First-principles data

With r2SCAN, we obtain for Cr2Ru (Fd-3m) a theoretical density of 9.40 g cm⁻³, a formation energy ΔEcp relative to the most competing phases of 218 meV/atom, a cohesive energy per atom of 4.21 eV atom⁻¹ and a total density of states (TDOS) at EF of 0.77 per eV per atom. Calculations on the Sc-Rh-Pt-Sn compound ScRhPtSn (I-4m2) with BEEF-vdW yield an atomic volume of 17 Å³/atom. Calculations on Cr replacing Y in Y2OS2 (P21/c) (Wyckoff site 4e at 0.36, 0.55, 0.25, growth conditions giving the lowest defect formation energy) with r²SCAN with HSE06 band edges (remark: further charges may be stable) yield a formation energy at the VBM for charge state +4 of 0.46 eV, a formation energy at the VBM for charge state +3 of 0.21 eV, a formation energy at the VBM for charge state +2 of 0.38 eV, a formation energy at the VBM for charge state +1 of 1.17 eV, a formation energy at the VBM for charge state 0 of 1.81 eV and a formation energy at the VBM for charge state -1 of 3.45 eV. Calculations on CaSO4·2H2O (C2/c) with r²SCAN+rVV10 yield a G-modulus of 19.1 GPa, an E of 51.0 GPa, a transverse contraction ratio of 0.33, a theoretical density of 2.39 g cm⁻³, a modulus of hydrostatic compression of 49.7 GPa and an elastic anisotropy index Aᵁ of 1.4. Measurements on it find a shear modulus of 15.7 GPa (gypsum, isotropic polycrystal average), a Poisson's ratio of 0.285 (gypsum), a density of 2310 kg/m³ (gypsum, 293 K, approximate) and a bulk modulus of 42 GPa (295 K, Voigt-Reuss-Hill average of measured elastic constants).